Computed values

| compound | symmetry | system | functional | result | expt. |
|---|---|---|---|---|---|
| RbBaP | P63/mmc, hexagonal | - | AM05 | cell volume per atom 32 Å³ per atom | - |
| CaLu2O4 | Pnma, orthorhombic | negative charge carriers (e⁻) | r2SCAN + spin-orbit coupling | 900 K Seebeck coefficient when doped to 1e+18 carriers per cubic centimeter -617 μV K⁻¹; 900 K Seebeck coefficient when doped to 1e+19 carriers per cubic centimeter -419 μV K⁻¹; 900 K Seebeck coefficient when doped to 1e+20 carriers per cubic centimeter -227 μV K⁻¹; 900 K Seebeck coefficient when doped to 1e+21 carriers per cubic centimeter -70 μV K⁻¹ | - |
| CaScZr2N4 | Imma, orthorhombic | - | DFT-r2SCAN | E_f -1.9 eV atom⁻¹ | - |
| I4/mmm Sr3Ti2O7(001) with a P-6m2 GaSe(0001) overlayer | - | - | r2SCAN+rVV10 | work of separation W_sep 0.32 J/m2; minimum distance across the interface d_min 3.20 angstrom; interface dipole barrier 0.38 eV | - |
| Ce2O3 | P-3m1, trigonal | - | TM | cell volume per atom 15 Å³ per atom | Ce2O3 (P321): volume = 15.80 Å³/atom (diffraction) |
| Co3Pt4 | R-3m, rhombohedral | - | DFT-r2SCAN | cell volume per atom 14 Å³ per atom | - |
| MgRu2O8 | P1, triclinic | - | r2SCAN+rVV10 | 24 component of the elastic stiffness tensor in Voigt notation 3.6 GPa; 25 component of the elastic stiffness tensor in Voigt notation -1.8 GPa; 26 component of the elastic stiffness tensor in Voigt notation 5.3 GPa; 34 component of the elastic stiffness tensor in Voigt notation -5.1 GPa; 35 component of the elastic stiffness tensor in Voigt notation -7.2 GPa; 36 component of the elastic stiffness tensor in Voigt notation 4.3 GPa | - |
| PdCuAu2 | P4/mmm | - | DFT-r2SCAN | CIE L* 80; color coordinate a* 2; yellowness (b*) 6; C* (CIELAB color) 6 | - |